Computed values

formula, symmetry, system, theory, remark, result, lab value
Sc2RuPt, P4/mmm, "+3% biaxial strain in the (100) plane, other dimensions held", r2SCAN, -, "E_strain 32.05 meV per atom; average in-plane normal stress (+ tensile, − compressive) 9.686 GPa", -
Ti2Ni, I4/mcm, -, r2SCAN, -, formation energy -0.27 eV atom⁻¹, "Ti2Ni (Fd-3m): formation enthalpy = -75.9 kJ/mol, or -0.2622 eV/atom (solution calorimetry in liquid Al)"
TiPdSi, Pnma, -, r2SCAN, -, lattice parameter along the a axis 6.338 Å; b-axis lattice constant 3.766 Å; c-axis length 7.389 Å; mass per unit volume 6.869 g/cm³; mean nearest-neighbour distance 2.482 Å; average distance d_avg from Si to the 9 nearest atoms 2.576 Å, "a = 6.324, b = 3.779, c = 7.394 Å (quoted from experiment, on the paper's own axes)"
Sr2Cu2SSeF2, P4mm, -, LDA, -, calculated width of the largest electronic gap close to EF 1.227 eV; calculated HOMO-LUMO gap 1.227 eV, -
FeZr4S8, C2/m, -, r2SCAN, -, PDOS(EF) of iron 3d orbitals per eV per atom of Fe 0.70; PDOS(EF) of zirconium 4d orbitals per eV per atom of Zr 0.69; PDOS(EF) of sulfur 3p orbitals per eV per atom of S 0.089, -
ordered Hf0.5Zr0.5O2, P21, "F substitutional on O (F_O), site 2a at 0.43 0.14 0.37", r2SCAN with HSE06 band edges, -, number of unpaired electrons in the +1 charge state 0.00; number of unpaired electrons in the 0 charge state 1; number of unpaired electrons in the -1 charge state 0.00, -
CdAlPSe, R3m, on the lattice of ZnAlPSe, PBEsol, -, softest optical mode frequency at q = 0 (negative if unstable) 28.76 cm⁻¹, -
KHI2, I4/mcm, -, vdW-DF3-opt1, -, θD^el 140.5 K, -
TiPt6Pd, P4/mmm, "+2% biaxial strain in the (001) plane, other dimensions held", EAM (force field), without LO-TO splitting, highest phonon wavenumber at q = 0 (without LO–TO splitting) 224 cm⁻¹, -
YVSeS3, P-1, -, r2SCAN+rVV10 shifted to the HSE06 gap, -, calculated absorption onset energy minus bandgap 0.28 eV; direct optical absorption onset E_onset at 10 μm⁻¹ 2.42 eV; optical absorption coefficient for vertical transitions at a wavelength of 589 nm 0.93 per μm; ideal PCE at 0.5 μm absorber thickness (direct transitions only) 17.8 %, -
MgNiF4, I41md, -, r2SCAN+U and HSE06, signs depend on the cell's orientation, piezoelectric coefficient d15 0.2 pC/N; piezoelectric coefficient d31 -0.1 pC/N; piezoelectric coefficient d33 0.0 pC/N, -
In2PbBr6, R3, -, PET-OMat-S+D3(BJ) (machine-learned potential), -, softest optical mode frequency at q = 0 (negative if unstable) 29.85 cm⁻¹, -
TiNb2Ir, Ama2, Ir-193 Mossbauer data, r2SCAN, -, Ir isomer shift relative to Ir metal 1.81 mm/s, -
InTiI4, C2/m, -, r2SCAN+U+rVV10 shifted to the HSE06 gap, -, calculated absorption onset energy minus bandgap 0.39 eV; direct optical absorption onset E_onset at 10 μm⁻¹ 1.76 eV; ideal PCE at 0.5 μm absorber thickness (direct transitions only) 22.2 %, -
TiAl(101) on CaZrO3(001) (orthorhombic perovskite structure), -, -, r2SCAN+rVV10, this method failed a lab check: a work of adhesion's change between two substrates, work of separation W_sep 1.80 J/m²; adhesion work (no more than twice the surface energy of the metal) 1.80 J/m²; wetting angle θ 97 degrees, -
Immm CsS(010)/I-42d CuInS2(101) stack, -, -, r2SCAN+rVV10, -, work of separation W_sep 0.549 J/m²; shortest interatomic distance across the interface 2.51 Å; interfacial dipole shift -2.25 eV, -
L12 PdAu3, -, -, r2SCAN, -, imaginary part of the interband dielectric function at 0.5 eV 5.1; imaginary part of the interband dielectric function at 0.75 eV 2.6; imaginary part of the interband dielectric function at 1 eV 11; imaginary part of the interband dielectric function at 1.25 eV 17; imaginary part of the interband dielectric function at 1.5 eV 16; imaginary part of the interband dielectric function at 2 eV 13, -
platinum sesquisulfide, R-3m, -, r2SCAN+rVV10, -, PDOS(EF) of platinum 5d orbitals per eV per atom of Pt 0.17; PDOS(EF) of sulfur 3p orbitals per eV per atom of S 0.20, -
double perovskite cesium sodium bismuth chloride, -, -, HSE06, -, calculated minimum direct band gap 4.87 eV, -
amorphous InGaZnO4, -, "Re on In's site, mean over sites, Fermi level at the valence band's top, against hcp Re and tetragonal In", r2SCAN, the same calculation in HSE06 failed its lab check; a learned potential made the glass; only 1 of 6 sites gave a value, defect formation enthalpy in charge state -1 5.29 eV, -
Ba2ScAg3Sb4, P-4m2, -, r2SCAN+rVV10, -, PDOS(EF) of barium 5d orbitals per eV per atom of Ba 0.46; PDOS(EF) of scandium 3d orbitals per eV per atom of Sc 1.86; PDOS(EF) of silver 4d orbitals per eV per atom of Ag 0.037; PDOS(EF) of antimony 5s orbitals per eV per atom of Sb 0.026; PDOS(EF) of antimony 5p orbitals per eV per atom of Sb 0.21, -
Fe23O25, P-1, -, r2SCAN+U, -, shear modulus 67.7 GPa; Young's modulus E 179 GPa; transverse contraction ratio 0.32; mass per unit volume 5.63 g/cm³; bulk modulus B 169 GPa; universal anisotropy index A^U 0.14, "Fe0.92O (alloy, rock salt, Fm-3m): Poisson's ratio = 0.383 (298 K, Hill average of single-crystal constants, resonance); Fe0.92O (alloy, rock-salt (B1), Fm-3m): bulk modulus = 147 GPa (298 K, isothermal, pressure derivative fixed at 4, diamond-anvil x-ray diffraction); Fe0.92O (alloy, wustite, NaCl type, Fm-3m): density = 5.624 g/cm³; Fe0.92O (alloy, wüstite, Fm-3m): shear modulus = 46.1 GPa (single crystal, 298 K, Hill average from single-crystal moduli)"
Ge2TeS2, Cc, conduction-band electrons, HSE06 with spin–orbit coupling, -, thermoelectric power (TEP) at 600 K with doping of 1e+18 per cubic centimetre -677 μV K⁻¹; thermoelectric power (TEP) at 600 K with doping of 1e+19 per cubic centimetre -479 μV K⁻¹; thermoelectric power (TEP) at 600 K with doping of 1e+20 per cubic centimetre -285 μV K⁻¹; thermoelectric power (TEP) at 600 K with doping of 1e+21 per cubic centimetre -111 μV K⁻¹, -
Fddd Ag2SO4(011)/P213 ZrOS(110) stack, -, -, r2SCAN+rVV10, -, work of separation W_sep 1.26 J/m²; shortest interatomic distance across the interface 2.19 Å; interfacial dipole shift -0.82 eV, -
orthorhombic perovskite ScVO3, -, -, r2SCAN+U, -, n(Sc 3d) per atom summed over filled states 1.2; Sc 3d-band center vs. VBM (occupied states) -4.61 eV; n(V 3d) per atom summed over filled states 3.1; V 3d-band center vs. VBM (occupied states) -2.41 eV; n(O 2p) per atom summed over filled states 5.0; O 2p-band center vs. VBM (occupied states) -4.33 eV, -
TlTe2, Pnnm, -, r2SCAN+rVV10, -, average volume per atom 37.7 Å³/atom, -
Imm2 Cu2GeTe3(101)/Fd-3m Ge(111) stack, -, -, r2SCAN+rVV10, -, shortest interatomic distance across the interface 2.32 Å; interfacial dipole shift -0.86 eV, -
Fm-3m ZrO2(111)/P63/mmc MoTe2(0001) stack, -, -, r2SCAN+rVV10 with HSE06 band edges, -, valence band discontinuity ΔEv (positive if higher in ZrO2) -2.38 eV; conduction band discontinuity ΔEc (positive if higher in ZrO2) 1.41 eV, -
Ni8Ir, I4/mmm, -, r2SCAN, -, stiffness matrix element C11 411 GPa; stiffness matrix element C12 103 GPa; stiffness matrix element C13 180 GPa; stiffness matrix element C33 327 GPa; stiffness matrix element C44 148 GPa; stiffness matrix element C66 67.8 GPa, -
Cu2CdSiTe2S2(110), C2, "top layer a half layer of Te, then Cd, from the bulk band edges", r2SCAN, -, surface electron affinity 3.97 eV, -
KGaCl4, Pnna, -, r2SCAN+rVV10, without LO-TO splitting, highest phonon wavenumber at q = 0 (without LO–TO splitting) 385 cm⁻¹, -
AgPb2BrCl4, C2/m, -, r2SCAN+rVV10 shifted to the HSE06 gap, -, static index of refraction (electronic only) 2.21; electronic dielectric constant 4.88; 589 nm refractive index 2.30; static electronic birefringence 0.132; optical birefringence at 589 nm 0.152; reciprocal dispersive power 20, -